Formula, Symmetry, System, Theory, Remark, Result, expt.
SrZn, "P63/mmc, hexagonal", -, r2SCAN+rVV10, -, resistivity times mean free path along worst axis 27.2 ×10⁻¹⁶ Ω m²; spin polarisation of current 17 %, -
Pt2SnSb3, "Pm, monoclinic", -, r2SCAN, -, bulk modulus 110 GPa, -
fluorite CaF2, -, sodium–hydrogen complex (Na(Ca)–H(i)), r2SCAN, -, binding energy (positive if they attract) (Na_Ca(-1) + H_i(+1) → Na_Ca–H_i(0)) 1.08 eV; binding energy (positive if they attract) (Na_Ca(-1) + H_i(-1) → Na_Ca–H_i(-2)) -0.37 eV, -
FeRu4Al5, "P4/mmm, tetragonal", -, r2SCAN, -, resistivity times mean free path along worst axis 23.1 ×10⁻¹⁶ Ω m², -
K3Na2TeO6, "C2/m, monoclinic", -, r2SCAN, -, net moment 0.1 μB/atom, -
C4H14Cl2NO8Sm, "P21, monoclinic", -, r2SCAN+rVV10, 4f levels left out, calculated least direct gap 5.46 eV, -
Zr3NiRh2Zn3, "P-62m, hexagonal", -, r2SCAN, -, shear modulus 41.2 GPa; Young's modulus 113 GPa; Poisson ratio 0.37; density 8.30 g/cm³; hydrostatic bulk modulus 150 GPa; universal anisotropy index 1.1, -
NbV2Mn3, "P4/mmm, tetragonal", -, r2SCAN + SOC, -, "orbital moments (spins along c, V) -0.022 μB; orbital moments (spins along a, V) -0.022 μB", -
Mg5Si2O8F2, P21/c, at 300 K, r2SCAN, -, lattice thermal conductivity (a) 8.3 W/(m K); lattice thermal conductivity (b) 11 W/(m K); lattice thermal conductivity (c) 7.8 W/(m K), -
Gd3SbO7, "Cmcm, orthorhombic", -, PBEsol, -, density 7.859 g/cm³; mean distance to the nearest neighbour 2.111 Å; lattice constant a 7.466 Å; lattice constant b 10.60 Å; lattice constant c 7.536 Å; mean distance from the Sb site to its 6 nearest neighbours 1.994 Å, -
SrLaGaO4, "I4mm, tetragonal", "substitutional magnesium impurity at the gallium site (Mg(Ga)), in the growth regime where the defect forms most readily", r2SCAN with HSE06 band edges, further charges may be stable, formation energy with Fermi level at valence band top (charge +1) 1.23 eV; formation energy with Fermi level at valence band top (charge -1) 1.94 eV, -
YSc2In2N5, I4/mmm, -, PBEsol, -, energy of formation -1.1 eV/atom, -
La2IrCu, P21/m, -, r2SCAN, -, wavelength (dip in reflectance) 420 nm; reflectance (dip in reflectance) 47 %, -
Ho5Ir2O12, "C2/m, monoclinic", -, HSE06, 4f levels left out, calculated band gap 0.2 eV, -
CePtSn, "Pnma, orthorhombic", -, r2SCAN, -, largest spin moment within a sphere 0.94 μB; best other order less best altermagnet -5.3 meV per magnetic atom, "ordered moment 0.84 μB (for Ce, the root mean square of a modulated moment, at 2 K, by neutron diffraction, on a single crystal)"
W2Al3Ge, "P1, triclinic", -, r2SCAN, -, elastic constant (C24) 1.8 GPa; elastic constant (C25) -7.8 GPa; elastic constant (C26) 0.8 GPa; elastic constant (C34) -4.8 GPa; elastic constant (C35) -0.5 GPa; elastic constant (C36) 2.0 GPa, -
P-3m1 Sb2Te(0001)/Cmc21 Ag2GeS3(010) interface, -, -, r2SCAN+rVV10 with HSE06 band edges, this method failed a lab check: a barrier's change between two metals on one substrate, electron barrier 0.83 eV; hole barrier 0.80 eV, -
V7W6(10-11) surface, "R-3m, rhombohedral", 12.6 Å thin film, r2SCAN, -, surface energy 3.2 J/m2, -
Rb2Ba3Cu2Sb2S10, C2/m, electrons, r2SCAN + SOC, -, Seebeck coefficient at 600 K (doping 1e+18 per cm³) -684 μV/K; Seebeck coefficient at 600 K (doping 1e+19 per cm³) -486 μV/K; Seebeck coefficient at 600 K (doping 1e+20 per cm³) -289 μV/K; Seebeck coefficient at 600 K (doping 1e+21 per cm³) -99 μV/K, -
SrAgAu2Al2, P-3m1, -, r2SCAN, -, colour CIELAB (L*) 83; colour CIELAB (a*) 1; colour CIELAB (b*) 10; colour CIELAB (C*) 10, -
VNiRhPd, "I-4m2, tetragonal", -, r2SCAN, -, Curie Weiss temperature 151 K, -
Hf4FeZn3, "P4/mmm, tetragonal", ferromagnetic (001) sheets with alternating magnetization, r2SCAN, -, density of states within about 0.4 eV of the Fermi level 0.481 states/eV per atom; largest spin moment on one atom 1.609 μB; energy relative to the ferromagnetic start 3.92 meV per Fe atom, -
MgTi5Co4, "P4/mmm, tetragonal", -, r2SCAN, -, plasma frequency 2.55 eV; rms Fermi velocity 2.54 ×10⁵ m/s; resistivity times mean free path 22.6 ×10⁻¹⁶ Ω m²; lowest plasma frequency 0.44 eV; highest plasma frequency 3.11 eV; resistivity times mean free path along best axis 15.3 ×10⁻¹⁶ Ω m², -
"Fm-3m TbAs(100) on Fm-3m NaBr(100), fit 2", -, -, r2SCAN+rVV10 with HSE06 band edges, this method failed a lab check: a barrier's change between two metals on one substrate; 4f levels left out, electron barrier 1.93 eV; hole barrier 3.41 eV, -